DFT results

Formula & Space group & System & Theory & Remark & Result & lab value \\
\hline
Li3VO4 & P2/c & -3% uniaxial strain along [010] & sX-LDA & - & theoretical smallest direct gap 3.918 eV & unstrained Li3VO4 (Pmn21): optical gap 3.87 eV (single crystal, UV-visible transmission edge) \\
Cs2TlYbF6 & Fm-3m & - & r2SCAN & - & energy above hull 9 meV/atom; cohesive energy 4.30 eV/atom; density 5.72 g/cm³; formation energy with spin-orbit coupling -3.219 eV/atom & - \\
SrCu$_2$GeSe$_4$ & P3$_1$21, No. 152 & - & r2SCAN & - & energy of formation -0.8 eV/atom & - \\
Ga$_2$GeSe & I$\bar{4}$2d, No. 122 & - & r2SCAN & - & specific heat at 300 K 0.325 J/(g K) & - \\
BaTiO3 & C2/c & at 300 K & r2SCAN & - & lattice thermal conductivity within one 100 nm grain (a) 1.1 W/(m K); lattice thermal conductivity within one 100 nm grain (b) 1.1 W/(m K); lattice thermal conductivity within one 100 nm grain (c) 2.2 W/(m K) & - \\
Ge$_3$SeS$_2$ & P2$_1$/m, No. 11 & S on the Se site, defect formation energy minimized over growth conditions & r2SCAN+rVV10 with HSE06 band edges & - & formation energy with Fermi level in mid gap -0.02 eV & - \\
strontium lanthanum gallium oxide SrLaGaO$_4$ & I4mm, No. 107 & Fe atom occupying a Ga lattice site, defect formation energy minimized over growth conditions & r2SCAN with HSE06 band edges & further charges may be stable & formation energy with Fermi level in mid gap 0.28 eV & - \\
K3Tl3ZnF8 & R-3m & - & r2SCAN & - & field gradient Vzz (Zn) 0.151 ×10²¹ V/m²; field gradient's asymmetry (Zn) 0.00; quadrupole coupling size (Zn) 0.447 MHz; highest NQR line (Zn) 0.134 MHz & - \\
monoclinic Sm$_2$O$_3$ & - & - & r2SCAN & - & hole mass (along b) 3.1 m_e; hole mass (at 17° from the normal to the bc plane) 4.1 m_e; hole mass (at 17° from c) 12 m_e & - \\
RhTe6I3 & R-3c & Te vacancy & DD-RSH-CAM & further charges may be stable & transition level above valence band (+2/+1) 0.30 eV; transition level below conduction band (+2/+1) 1.16 eV; transition level above valence band (+1/0) 0.64 eV; transition level below conduction band (+1/0) 0.82 eV; transition level above valence band (0/-2) 1.39 eV; transition level below conduction band (0/-2) 0.08 eV & - \\
wurtzite AlN & - & complex of a Si atom occupying an Al lattice site and a N vacancy defect & HSE06 & - & transition level above valence band (-1/-3) 5.18 eV; transition level below conduction band (-1/-3) 0.42 eV & - \\
tungsten titanium molybdenum sulfide W$_2$TiMoS$_8$ & P3m1, No. 156 & (0001)-plane biaxial strain: +0.8% & rev-vdW-DF2 & - & energy relative to the unstrained cell 1.893 meV/atom; mean in-plane stress, positive in tension 2.052 GPa & - \\
ZrGeTe$_4$ & Cmc2$_1$, No. 36 & - & r2SCAN-L & - & lattice constant a 4.027 Å; lattice constant b 16.782 Å; lattice constant c 11.165 Å & a = 3.986, b = 15.95, c = 11.021 Å (orthorhombic layered, single crystal XRD, on the paper's own axes) \\
barium ruthenium phosphide Ba$_3$RuP$_3$ & P$\bar{1}$, No. 2 & - & r2SCAN & - & energy of formation -1.1 eV/atom & - \\
barium manganese bismuth fluoride BaMnBiF & P4/nmm, No. 129 & at 300 kelvin & r2SCAN+rVV10 & - & frequency below which heat is carried in 100 nm grains (50%) 47 cm-1; frequency below which heat is carried in 100 nm grains (90%) 100 cm-1 & - \\
Mn$_2$VO$_4$(OH) & Pnma, No. 62 & - & r2SCAN+U & - & nearest neighbours (O–H) 0.97 Å; nearest neighbours (V–O) 1.66 Å; nearest neighbours (Mn–O) 2.00 Å & - \\